First-principles data

crystal  space group  case  theory  result  experiment
AlSc6N7  I4/mmm  under an applied pressure of 6 GPa  r2SCAN  a-axis lattice constant 3.134 angstrom; lattice constant c 30.78 angstrom; mass per unit volume 4.337 g/cc; nearest-neighbor distance averaged over all atoms 2.151 angstrom; shortest center-to-vertex distance in the Sc coordination polyhedron 2.087 angstrom; first-shell Sc bond distance (max.) 2.285 angstrom  -
IrCo11  P-6m2  -  PBEsol  a-axis lattice constant 2.509 angstrom; lattice constant c 23.89 angstrom  -
CuSr2O2Cl2  I4/mmm  uniaxial strain ∥ [110]: +2%  r2SCAN  a-axis lattice constant 3.996 angstrom; lattice constant c 15.66 angstrom; mass per unit volume 4.540 g/cc; nearest-neighbor distance averaged over all atoms 2.421 angstrom; shortest center-to-vertex distance in the Cu coordination polyhedron 1.998 angstrom; first-shell Cu bond distance (max.) 1.998 angstrom  unstrained CuSr2O2Cl2 (K2NiF4-type body-centred tetragonal, I4/mmm): a = 3.972, c = 15.613 Å (300 K, neutron diffraction)
Ga2MoTa2  P4/mbm  -  r2SCAN  a-axis lattice constant 6.727 angstrom; lattice constant c 3.532 angstrom; mass per unit volume 12.41 g/cc; nearest-neighbor distance averaged over all atoms 2.535 angstrom; shortest nearest-neighbor distance 2.433 angstrom  -
Pr3Ga3Ge2O10S3  P-62c  -  PBE  a-axis lattice constant 10.216 angstrom; lattice constant c 7.466 angstrom  -
WMoS3Se  -  sheet  r2SCAN  a-axis lattice constant 3.215 angstrom; b-axis length 5.566 angstrom; nearest-neighbor distance averaged over all atoms 2.425 angstrom; vertical distance between the top and bottom atoms 3.264 angstrom; mean separation ⟨d⟩ between molybdenum and its 6 closest neighbors 2.448 angstrom  -
α-PdTi  -  -  B3LYP  a-axis lattice constant 4.563 angstrom; b-axis length 2.871 angstrom; lattice constant c 4.921 angstrom  a = 4.56 Å (powder, X-ray diffraction, on the paper's own axes)
alpha-GeSe  Pnma  -  r²SCAN+rVV10  a-axis lattice constant 11.00 angstrom; b-axis length 3.804 angstrom; lattice constant c 4.533 angstrom; mass per unit volume 5.308 g/cc; nearest-neighbor distance averaged over all atoms 2.557 angstrom; shortest center-to-vertex distance in the Se coordination polyhedron 2.557 angstrom  a = 10.828, b = 3.834, c = 4.382 Å (orthorhombic Pnma, 300 K, Pnma setting, powder XRD, on the paper's own axes), density = 5.6 g/cm³
Sc2S2Se  R-3m  -  r²SCAN+D3(BJ)  a-axis lattice constant 3.776 angstrom; lattice constant c 27.05 angstrom; mass per unit volume 3.474 g/cc; nearest-neighbor distance averaged over all atoms 2.549 angstrom  -
beta-PbO2  P42/mnm  -  r2SCAN  a-axis lattice constant 4.999 angstrom; lattice constant c 3.413 angstrom  a = 4.956, c = 3.387 Å (β, rutile type)
Al2Ru  I4/mmm  -  r2SCAN  a-axis lattice constant 3.122 angstrom; lattice constant c 8.443 angstrom  -
ZnHg3S2Se2  Pmm2  substitutional Br impurity at the Se site, 1 of 8 replaced  r2SCAN  a-axis lattice constant 4.149 angstrom; b-axis length 8.467 angstrom; lattice constant c 6.010 angstrom; avg. dopant–NN distance (4 neighbors) 2.926 angstrom; change in average atomic volume 1.938 %  -
AlB2N3  P6_3mc  -  r2SCAN  a-axis lattice constant 2.749 angstrom; lattice constant c 13.59 angstrom; mass per unit volume 3.385 g/cc; nearest-neighbor distance averaged over all atoms 1.598 angstrom; shortest center-to-vertex distance in the B coordination polyhedron 1.522 angstrom; first-shell B bond distance (max.) 1.676 angstrom  -
Y2CuGe6  Amm2  -  r2SCAN  a-axis lattice constant 4.090 angstrom; b-axis length 4.004 angstrom; lattice constant c 21.33 angstrom; mass per unit volume 6.437 g/cc; nearest-neighbor distance averaged over all atoms 2.545 angstrom; shortest center-to-vertex distance in the Ge coordination polyhedron 2.313 angstrom  a = 4.107, b = 3.995, c = 20.937 Å (polycrystal, powder X-ray diffraction, on the paper's own axes)
WMg3N3  Cmcm  -  r2SCAN  a-axis lattice constant 8.423 angstrom; b-axis length 8.619 angstrom; lattice constant c 4.428 angstrom; mass per unit volume 6.174 g/cc; nearest-neighbor distance averaged over all atoms 2.031 angstrom; shortest nearest-neighbor distance 1.950 angstrom  -
Ga2B5N6P  R3m  ε_biax = +2% in the (0001) plane  r2SCAN  a-axis lattice constant 2.908 angstrom; lattice constant c 49.08 angstrom; mass per unit volume 4.276 g/cc; nearest-neighbor distance averaged over all atoms 1.644 angstrom; shortest center-to-vertex distance in the B coordination polyhedron 1.503 angstrom; first-shell B bond distance (max.) 1.759 angstrom  -